Computed values

Compound, Symmetry, Case, experiment, Theory, Remark, Result
Ir2SrGe2, I4/mmm, -, -, DFT (r2SCAN), -, reflectance dip wavelength 490 nm; R at the reflectance dip 36 %
V2Ni6Ru, C2/m, -, -, r2SCAN+SOC, -, μ_orb of V (spins ∥ b) -0.005 Bohr magnetons
rh-indium oxide, -, interstitial O, -, r2SCAN with HSE06 band edges, -, "E_ZPL (electron capture, initial charge +1) 1.68 eV; reorganization energy for electron capture by the q = +1 defect 0.86 eV; mean phonon energy ħω for electron capture at q = +1 68 meV; lower bound on the Huang–Rhys factor S for electron capture in charge state +1 12.7; emission peak energy for radiative electron capture in charge state +1 0.81 eV"
MgBa2O3(10-1) surface, C2/c, "outermost layer BaMg, subsurface BaO2", -, DFT (r2SCAN), -, half the trace of the surface stress tensor (tensile positive) 0.5 N/m
V2CaTeO8, C2/m, -, -, DFT (r2SCAN), -, Ca-site Vzz 3.27 ×10²¹ V/m²; asymmetry parameter η of the Ca EFG tensor 0.53; Ca quadrupolar coupling magnitude 3.23 MHz; highest ν_NQR(Ca) 0.671 MHz; V-site Vzz 1.73 ×10²¹ V/m²; asymmetry parameter η of the V EFG tensor 0.33
Li4SeO5, C2/c, "C on O's site, site 8f at 0.09 0.18 0.93, in the growth that favours it most", -, r2SCAN with HSE06 band edges, further charges may be stable, formation energy in the +2 charge state with the Fermi level at the valence band maximum 3.22 eV; formation energy in the +1 charge state with the Fermi level at the valence band maximum 4.21 eV; formation energy in the 0 charge state with the Fermi level at the valence band maximum 6.93 eV
strontium orthotellurate, R3, temperature: 300, -, "Boltzmann equation in PET-MAD, on a structure that the potential relaxed and DFT didn't", -, MLIP-BTE average phonon linewidth normalized by frequency at 300 K 10.07 %
scheelite SrWO4, I41/a, at 300 K, -, DFT (r2SCAN), -, phonon frequency below which 50% of the heat is carried 48 1/cm; phonon frequency below which 90% of the heat is carried 214 1/cm
Cr2Ti2C3, C2/m, -, -, DFT (r2SCAN), -, electronic density of states at the Fermi level N(EF) 0.44 per eV per atom
Ga4Au3Ag3Ca2, Imm2, -, -, DFT (r2SCAN), -, ΔHf -0.39 eV atom⁻¹
SrB2S4, P21/c, -, volume = 18.67 Å³/atom (diffraction), DFT (r2SCAN), -, cell volume per atom 19.0 Å³/atom
PdNiY2O6, P21/c, -, -, r2SCAN+U and HSE06, -, static k value 15.6
W2ZnCuO8, P1, -, -, r2SCAN+U, -, maximum spin moment within an atomic sphere 0.74 Bohr magnetons
CrB-type YGe, Cmcm, -, -, DFT (r2SCAN), -, theoretical density 5.901 g/cc; average nearest-neighbor distance ⟨dNN⟩ 2.828 Å; average bond length from Ge to its 9 closest atoms 2.962 Å
HfAgKTe2Se, P21/m, Hf-site Nb, -, r2SCAN+rVV10 with HSE06 band edges, -, number of unpaired spins in charge state 0 1; number of unpaired spins in charge state -1 2
X2-Sc2SiO5, C2/c, -, "refractive index = 1.82 (monoclinic C2/c, single crystal, least principal value)", DFT (r2SCAN), -, high-frequency relative permittivity 3.62; ionic contribution to the dielectric constant 9.71; refractive index n 1.90; double refraction 0.030; optical reflectivity at photon energies below Eg 0.097; electronic polarizability volume 10.4 Å³ per formula unit
FeCu2F6, P21/c, at T = 300 K, -, r2SCAN+U, -, cubic anharmonicity of the forces at classical thermal amplitudes as a percentage of the harmonic term 25; four-phonon scattering as a percentage of all scattering of heat-carrying phonons 10; coherence contribution to lattice thermal conductivity in percent 15
Ag2CuK3C6, C2/m, -, -, DFT (r2SCAN), -, static k value 5.6
Ba6SbS4, Cmcm, -, -, r2SCAN+rVV10, "metallic, and in good metals electrons carry most of the heat", Pugh ratio (K/G) 1.81; longitudinal acoustic velocity 3.73 km s⁻¹; S-wave velocity VS 2.10 km s⁻¹; Debye-averaged speed of sound 2.34 km s⁻¹; Debye temperature 211 K; glass limit of κ_lat 0.40 W m-1 K-1
BiInO4, C2/c, -, -, DFT (r2SCAN), -, cell volume per atom 12.6 Å³/atom
GaHg2AgF8, C2/m, -, -, r2SCAN+SOC, -, spin-orbit-induced spin splitting in the valence band 0.00 meV; linear-in-k valence-band spin-splitting parameter 0.00 eV Å; spin splitting of the conduction band 0.00 meV; conduction-band spin-splitting coefficient α 0.00 eV Å
Ba2SnS4, Pna21, -, -, r2SCAN+rVV10, -, ΔHf -1.69 eV atom⁻¹
Ir2Gd5, C2/c, -, -, DFT (r2SCAN), "metallic, and in good metals electrons carry most of the heat", Pugh ratio (K/G) 2.72; longitudinal acoustic velocity 3.05 km s⁻¹; S-wave velocity VS 1.52 km s⁻¹; Debye-averaged speed of sound 1.70 km s⁻¹; Debye temperature 169 K; glass limit of κ_lat 0.38 W m-1 K-1
W3Ti, Fm-3m, -, -, PBEsol+SOC, -, critical temperature for superconductivity with Coulomb parameter μ* = 0.10 0.27 K; critical temperature for superconductivity with Coulomb parameter μ* = 0.16 0.00 K
AgPt2Sr2, C2/c, -, -, DFT (r2SCAN), -, number of 5d electrons per platinum atom in filled states 9.4; Pt 5d-band center vs. EF (occupied states) -2.71 eV; number of 4d electrons per silver atom in filled states 9.9; Ag 4d-band center vs. EF (occupied states) -4.82 eV
SnK2Cl2F4, I4/mmm, -, -, DFT (r2SCAN), -, ΔHf -2.58 eV atom⁻¹
aluminum nitride, -, complex formed by a H interstitial and a H interstitial, -, PBE0, -, complex binding energy for (H_i-H_i)^•• formed from H_i^• + H_i^• (energy released on pairing) -0.28 eV; complex binding energy for (H_i-H_i)^× formed from H_i′ + H_i^• (energy released on pairing) 1.60 eV; complex binding energy for (H_i-H_i)′′ formed from H_i′ + H_i′ (energy released on pairing) -0.36 eV
ThP2S6, P42/m, at T = 300 K, -, r2SCAN+rVV10, -, lattice heat conductivity 1.9 W m-1 K-1; lattice thermal conductivity without isotope scattering 1.9 W m-1 K-1; lattice thermal conductivity at a crystallite size of 100 nm 1.2 W m-1 K-1; lattice thermal diffusivity αL 1.4 mm²/s; CV 1.34 MJ/(m³ K); heat-capacity-weighted anharmonic linewidth-to-frequency ratio in percent 1.9
CrCa6SO7, F-43m, -, -, DFT (r2SCAN), "doubtful: the average over energy may be far from the value at the Fermi level itself, and can even change the other way", mean density of states in a window of roughly ±0.4 eV centred on EF 0.272 states/eV per atom
CoFeP, P-62m, -, -, DFT (r2SCAN), -, electronic density of states at the Fermi level N(EF) 0.46 per eV per atom
Ru2CeGe2, I4/mmm, -, -, DFT (r2SCAN), -, average imaginary part of the interband relative permittivity (800–2500 nm) 29
NiZn on AlN(0001), -, -, -, r2SCAN with HSE06 band edges, this method failed its lab check, n-type barrier height 2.21 eV; p-type barrier height 3.40 eV